r2SCAN+rVV10 predicts that orthorhombic MnS·H₂O (Pmmn, No. 59) has a calculated least direct gap of 2.54 eV.

PBE+D4 predicts that cubic Cs₃RbH₄ (Pm-3m, No. 221) has a mean electron mass of 0.48 electron masses.

r²SCAN predicts that hexagonal NiRh₂Sn₂ (P-6m2, No. 187) has a density of 9.97 g/cm³, an energy above competing phases of 68 meV/atom, a cohesive energy of 4.73 eV/atom and a states at Fermi level of 0.46 per eV per atom.

HSE06 with spin-orbit coupling gives tetragonal LuAgS₂ (I4₁md, No. 109) a calculated band gap of 1.89 eV.

PET-OMAD-S (machine-learned potential) gives monoclinic NaInS₂ (C2/m, No. 12) a shear modulus (Hill average) of 29.21 GPa, a Young's modulus (Hill average) of 72.79 GPa, a Poisson's ratio (Hill average) of 0.246, a longitudinal speed of sound in a polycrystal of 4.636 km/s, a transverse speed of sound in a polycrystal of 2.690 km/s and an elastic Debye temperature of 323.3 K.

optB86b-vdW gives trigonal TlBiCl₆ (P312, No. 149) an energy of formation of -0.99 eV per atom.

r2SCAN+D4 gives monoclinic NbTe₄I (C2/m, No. 12) a density-of-states mass of the electrons of 2.33 mₑ, an electrons' least distance to the next band, among the states near their edge of 0.46 eV, an electron mass in the lightest direction of 0.55 mₑ, an electron mass in the heaviest direction of 8.49 mₑ, an electrons' distance to the next band at their edge of 1.11 eV and a density-of-states mass of the holes of 0.75 mₑ.

GGA-PBEsol predicts that D022 TaNi3 (I4/mmm) has a bulk modulus of 246 GPa.

r²SCAN predicts that orthorhombic LiCaVO₄ (Imma, No. 74) has an electronic permittivity of 3.47, a lowest optical vibration of -216 cm⁻¹ and a highest vibration at Γ, with the longitudinal shift of 929 cm⁻¹.

r2SCAN+rVV10 gives cubic TlAg₄VO₄ (F-43m, No. 216) an energy of formation of -1.07 eV per atom.

r²SCAN gives orthorhombic MgNiAs (Pnma, No. 62) a share of sunlight that a flat surface absorbs of 52 %, a plasmonic quality −ε1/ε2 at 633 nm of 0.00, a reflectance at 633 nm of 37 %, a transmittance of daylight through a film 10 nm thick of 49 %, a contrast of the reflectance between polarisations at 633 nm of 16 points and a redness a* less yellowness b* of 14.

GGA-PBE gives tetragonal ScHF₂ (P4/mmm, No. 123) a hole mass (harmonic mean over directions) of 0.674 m_e.

r2SCAN+rVV10 gives monoclinic AsTe₂ (C2, No. 5) a density of 6.02 g/cm³, an energy above competing phases of 44 meV/atom, a cohesive energy of 2.65 eV/atom and a states at Fermi level of 0.44 per eV per atom.

r2SCAN+rVV10 gives LaSeF (P63/mmc) a calculated least direct gap of 2.08 eV. In the lab, it shows a band gap of 2.81 eV (powder, diffuse reflectance).

r²SCAN predicts that orthorhombic Na₃Dy₂(BO₃)₃ (Amm2, No. 38) (remark: 4f moments left out) has a net moment of 0.00 μB per atom.

LDA (VWN) predicts that cubic LaZn (Pm-3m, No. 221) ((110) plane strained biaxially by -1%) has a density of states within about 0.2 eV of the Fermi level of 0.999 states/eV per atom and a mean Fermi velocity of 4.492 10⁵ m/s.